DFT results

Within LDA, GeSi7 [P3m1] is found to have a volume of 20 Å³/atom. Within WC, intermetallic Zn5Ga [P-6m2] (-1.5% uniaxial deformation along [1-100]) is found to have a volume of 14 Å³/atom. intermetallic MoPt [Pmma] was studied in PBEsol, where its volume equals 15 Å³/atom. Cu2RhPt [P4mm] was studied in r2SCAN, where its volume equals 13 Å³/atom. Within r2SCAN, Y2Ru3Ge5 [Ibam] is found to have a volume of 18 Å³/atom. Within PBE, ordered Ta0.5Nb0.5Al [Fm-3m] is found to have a volume of 17 Å³/atom. the yttrium aluminum nitride YAlN2 [I-42d] was studied in r2SCAN, where its volume equals 13 Å³/atom. intermetallic Th3MgRh2Pb3 [P6_3mc] was studied in r2SCAN, where its volume equals 27 Å³/atom. Within r²SCAN+rVV10, Tl5Se2I [I4/mcm] is found to have a volume of 32 Å³/atom. Within r²SCAN+rVV10, Gd4N2Se2S [C2/m] is found to have a volume of 23 Å³/atom. Within PBE, the yttrium hafnium carbide YHfC2 [R-3m] is found to have a volume of 14 Å³/atom. Within r²SCAN+rVV10, BaB2S4 [I422] is found to have a volume of 21 Å³/atom. In the lab, BaB2S4 (Cc) shows a volume of 20.99 Å³/atom (diffraction).